DFT results

Formula	Symmetry	Case	Functional	Remark	net magnetic moment μ [μB per atom]	experimental value
MnAl2	Fddd	(010) surface, 5.9 Å film	LDA	-	0.71	-
CaTi2S4	C2/m	-	r²SCAN	-	0.29	-
SiSeS	C2/m	-	r2SCAN+rVV10	-	0.00	-
Rb3Mg3CH3Br8	Pnma	-	r2SCAN+rVV10	-	0.00	-
Fe5Sn	C2/m	-	r²SCAN	-	2.17	-
HfTa2C3	C2/m	-	r²SCAN	-	0.00	-
Zn3Mn2Ta6O20	P1	-	r2SCAN+U	-	0.00	-
Fe3Ni2	P4/mmm	-	r²SCAN	-	1.95	Fe0.6Ni0.4 (alloy, Fm-3m): saturation moment per atom = 1.78 μB (magnetisation)
Cs2C14Te3	P1	-	r2SCAN+rVV10	-	0.00	-
Zn3Ni2Mn4O12	C2/c	-	r2SCAN+U	-	0.48	-
Na3PtPu3S8	R-3m	-	r²SCAN	-	1.00	-
zinc blende boron phosphide	F-43m	-	HSE06+D3	-	0.00	-
Li2Ga7	Cm	-	r²SCAN	-	0.00	-
BeAl2Ge2As4	P21/c	-	r2SCAN+rVV10	-	0.00	-
NiAu5	Cmmm	-	r²SCAN	-	0.00	-
Ag2Sc2PaS6	C2/m	-	r²SCAN	-	0.00	-
Hg4BeSe5	I-4	-	r2SCAN+rVV10	-	0.00	-
PaPuV2O8	P1	-	r²SCAN	-	0.58	-
GdY2Mg3ZnGa2	Amm2	-	r²SCAN	-	0.00	-
MgMn5SSe5	Cm	on the lattice of Ca5MgSSe5	HSE06	-	2.08	-
LiMn3Pt4Sn4	P-43m	-	HSE12s	-	1.14	-
VCu8	I4/mmm	+4.5% uniaxial strain along [001], other dimensions held	r²SCAN	not the ground state	0.32	-
VNbMoMn	P42/mmc	on the lattice of VWMoMn	r²SCAN	doubtful	0.14	-
KNaNpBr6	P-31c	-	r2SCAN+rVV10	-	0.33	-